{"formula": "Ni2IrPt", "sg": "P4/mmm", "xc": "r²SCAN", "net magnetization [μB/atom]": 0.00}
{"formula": "HfMn2As2", "sg": "I4/mmm, No. 139", "case": "(110) plane strained biaxially by +1%", "xc": "MS1", "N(E) within ~0.2 eV of E_F [states/eV per atom]": 0.729}
{"formula": "Heusler ScPd2Sn", "xc": "r²SCAN", "ρ(300 K) [uOhm cm]": 49.7, "measured": "resistivity = 86.38 μΩ cm (polycrystal, 300 K, ac van der Pauw four-probe)"}
{"formula": "Tc2O7", "sg": "Pbca, No. 61", "xc": "HSE06", "calculated energy band gap [eV]": 3.99}
{"formula": "V5Ge", "sg": "Cmmm, No. 65", "xc": "r²SCAN", "second-order elastic constant C44 [GPa]": 79.2, "second-order elastic constant C55 [GPa]": 47.2, "second-order elastic constant C66 [GPa]": 83.8}
{"formula": "Pr4Mn8GeSi3C4", "sg": "Pm, No. 6", "xc": "r2SCAN+DMFT at 600 K with a fixed double counting", "remark": "4f levels left out", "minimum of the magnetic-ion character at the VBM and at the CBM (DMFT, 0 if gapless or if the gap is set by a wide band) [%]": 0.00}
{"formula": "InSiS3", "sg": "C2/m, No. 12", "xc": "r2SCAN with spin–orbit coupling", "intrinsic electrical conductivity divided by the relaxation time at 900 K [×10¹⁸ per Ω m s]": 0.00015}
{"formula": "CsNaVCl6", "sg": "C2", "xc": "r2SCAN+U+rVV10", "volume [Å³ per atom]": 32.0}